Task: estimate the r2SCAN result for β-NaCaAlF₆.
Answer: mass per unit volume 2.92 g/cm^3, E_compound − E_competing phases -1 meV per atom and E_coh 5.16 eV atom⁻¹

Task: estimate the r²SCAN+rVV10 result for Cs2FeO4 in P-3m1.
Answer: magnetic moment 0.00 Bohr magnetons per atom

Task: estimate the GW (G0W0@PBE) result for antifluorite dilithium sulfide in Fm3̄m (at p = 1.5 GPa).
Answer: calculated bandgap energy 4.97 eV

Task: estimate the r2SCAN result for Cs1 Cu3 Lu2 Se5 in Cmcm.
Answer: mass per unit volume 6.99 g/cm^3, E_compound − E_competing phases 14 meV per atom and E_coh 4.32 eV atom⁻¹

Task: estimate the r2SCAN result for Nd₂Si₂O₇ (neodymium pyrosilicate) in C2/m.
Answer: mass per unit volume 4.87 g/cm^3 and E_compound − E_competing phases 45 meV per atom
When Nd2Si2O7 (P41) is measured, the density is 5382 kg/m³ (293 K).

Q: What does r2SCAN give for Co1 Na2 Ni1 O4 in P1̄?
A: The mass per unit volume is 4.97 g/cm^3 and the E_coh is 4.35 eV atom⁻¹.

Q: What does HSE (25% exact exchange in Si, 33% in Ge) defect energies in mass action give for Ge:Ga ([Ga] = 10^20.17 cm⁻³) grown at 900 °C?
A: The log10 hole carrier concentration (cm-3) is 20.17, the log₁₀ of the solubility C_sol in cm⁻³ is 20.72 and the dopant chemical potential relative to saturation is -0.412 eV.

Q: What does PBEsol give for Mo1 Si1 W1 in F4̄3m (using the WRuSi cell parameters)?
A: The lowest ω_opt(Γ) (< 0 if imaginary) is 215.7 1/cm.

Task: estimate the HSE06 result for MgIn₂Se₄ (magnesium indium selenide) in R3̄m.
Answer: calculated smallest valence-to-conduction band separation at the same k-point 1.27 eV

Task: estimate the r2SCAN result for Ac1 B4 Ru4 in P4₂/n.
Answer: magnetic moment 0.00 Bohr magnetons per atom

Q: What does r2SCAN give for K1 S4 Sc1 Zn2 in P3̄m1 (temperature: 300)?
A: The lattice thermal conductivity along the most conductive direction at room temperature (BTE, r2SCAN) is 8.08 W/m-K, the r2SCAN phonon thermal conductivity κph in the direction of poorest heat conduction at room temperature is 3.12 W/m-K, the lattice thermal conductivity anisotropy κ_max/κ_min at room temperature (r2SCAN) is 2.6, the lattice contribution to the thermal conductivity at room temperature (directional average, single isotope per element, r2SCAN + BTE) is 6.60 W/m-K, the r2SCAN average phonon linewidth-to-frequency ratio at room temperature is 1.5 % and the ratio of coherence conductivity κc to total lattice thermal conductivity κL at room temperature (BTE with the r2SCAN functional) is 4 %.

Task: estimate the r2SCAN result for B3AsP2 in R3m.
Answer: me* 0.35 m0

Q: What does PBEsol give for BaSrTi₂O₆ (BST 50/50) in Fm3̄m (+0.75% (111) biaxial strain)?
A: The calculated direct band gap is 1.748 eV.
Experimentally, BaSrTi2O6 (alloy, Pm-3m) has a smallest direct gap of 3.96 eV (film, optical transmittance).

Q: What does PBEsol on HSE06 bands with spin–orbit coupling give for cubic boron nitride?
A: The mean mobility of electrons over crystal directions at room temperature is 1144 cm²/Vs and the direction-averaged hole drift mobility at room temperature is 341.8 cm²/Vs.
In experiments on BN (F-43m), the electron mobility is 200 cm²/(V s) (zincblende, n-type, highest achieved, donor density 6e16 cm-3) and the hole mobility is 500 cm²/(V s) (cubic, 300 K, p-type, acceptor concentration 5e18 cm-3).

Task: estimate the r²SCAN+U result for Cr3 Fe1 Mn2 O8 in R3̄m.
Answer: calculated smallest valence-to-conduction band separation at the same k-point 1.96 eV

Q: What does r2SCAN give for Ge2 Hf2 Mo1 in P4/mbm (ISPIN = 1)?
A: The volume per atom is 17.4 A^3/atom.

Task: estimate the HSE06 result for F6 Lu1 Y1 in P3̄.
Answer: calculated smallest valence-to-conduction band separation at the same k-point 10.70 eV

Q: What does r2SCAN give for As2 Cs1 F7 in C2/m?
A: The calculated smallest valence-to-conduction band separation at the same k-point is 5.22 eV.

Q: What does PET-OMAD-S (machine-learned potential) give for As1 B2 N1 in P4̄m2?
A: The polycrystalline shear modulus in the Voigt-Reuss-Hill approximation is 127.2 GPa, the Hill Young's modulus EH is 313.7 GPa, the C11 is 327.8 GPa, the C12 is 84.60 GPa, the C13 is 151.7 GPa and the C33 is 342.3 GPa.

Q: What does r²SCAN+rVV10 give for Ac3TiBi5 in P63/mcm?
A: The mass per unit volume is 10.24 g/cm^3, the E_compound − E_competing phases is -15 meV per atom, the E_coh is 4.18 eV atom⁻¹ and the total density of states (TDOS) at EF is 0.29 per eV per atom.

Q: What does r²SCAN+rVV10, from the optical spectrum give for AuCu3-type ThSn₃ in Pm3̄m?
A: The Drude plasma frequency is 7.44 eV.

Q: What does r²SCAN+U give for LiCoPO₄ (lithium cobalt(II) phosphate) in Cc?
A: The heat of formation is -2.27 eV atom⁻¹.

Q: What does an optimally tuned hybrid with spin-orbit coupling give for Ca1 Ga2 N2 in R3̄m?
A: The calculated bandgap energy is 2.27 eV.

Q: What does r2SCAN give for AlB2-type zirconium boride?
A: The heat of formation is -1.07 eV atom⁻¹.
When it is measured, the formation enthalpy is -322.6 kJ/mol (C32, 298 K).